Compound; Space group; System; Theory; Result; lab value
cubic TiW7; Im-3m, No. 229; -; r2SCAN; ρ(300 K) 6 μΩ cm; -
Pt3SSe5; Cm; sheet, 2 layers; PBE+D3(BJ); cleavage energy 0.7 J/m^2; -
tetragonal CaCuS2; P4/mmm, No. 123; -; SevenNet-l3i5 (machine-learned potential); enthalpy of formation -1.0 eV/atom; -
cubic LiAuTe; F-43m, No. 216; -; r²SCAN+rVV10; enthalpy of formation -0.5 eV/atom; -
rock-salt calcium sulfide; -; at 4 GPa; PBE; V/N 22 A^3/atom; CaS (Fm-3m) at ambient pressure: volume 23.03 Å³/atom (diffraction)
hexagonal SrAlGe; P-6m2, No. 187; -; PBEsol; V/N 25 A^3/atom; -
tetragonal GeSiC2; P-4m2, No. 115; -1% uniaxial strain along [001]; mBJ+SOC; directionally averaged hole effective mass (harmonic mean) 0.450 m_0; -
silicon; -; Ge substitutional (GeSi), 1 in 54; r2SCAN; "lattice parameter along the a axis 5.445 Å; average nearest-neighbor distance at the 4-coordinate dopant site 2.389 Å; ΔV_atom/V_atom 0.202 %"; -
hexagonal Sc2Mn3Si; P63/mmc, No. 194; -; r2SCAN; "mass per unit volume 4.86 g/cm^3; formation energy ΔEcp relative to the most competing phases 39 meV/atom; cohesive energy (E_coh) 4.11 eV/atom; DOS at EF 0.73 per eV per atom"; -
hexagonal BaPd2Ag3; P6/mmm, No. 191; -; r2SCAN; B0 83 GPa; -
Nb3CAs2; P63/mmc; wavelength: 633, thickness: 10; r²SCAN+rVV10; "b* component in CIE L*a*b* color space 1; C* (CIE L*C*h) 1; solar absorptivity of a planar surface 46 %; luminous transmittance in daylight (10 nm film) 24 %; spectral width of the hyperbolic region 0.00 eV; reflectance difference between polarizations at 633 nm 18 points"; -
trigonal Na2PtC2; P-3m1, No. 164; -; PBE; V/N 19 A^3/atom; -
tetragonal Ag3CrO4Cl; P4/nmm, No. 129; -; r²SCAN+rVV10; "mass per unit volume 5.65 g/cm^3; formation energy ΔEcp relative to the most competing phases 8 meV/atom; cohesive energy (E_coh) 3.95 eV/atom"; -
tetragonal BaCu2Se2; I4/mmm, No. 139; -1.5% biaxial strain in the (001) plane; PBEsol; lowest zone-center optical phonon frequency (negative if imaginary) 65.84 cm^-1; -
γ-gallium selenide; R3m, No. 160; -; r²SCAN+rVV10; electron band mass 0.26 m_0; GaSe (phase not stated): electron mass 0.3 m_e (along c, direct-gap conduction band minimum)
tetragonal Pa2RhSb4; P-4m2, No. 115; -; PBE; magnetic moment 0.0 μ_B/atom; -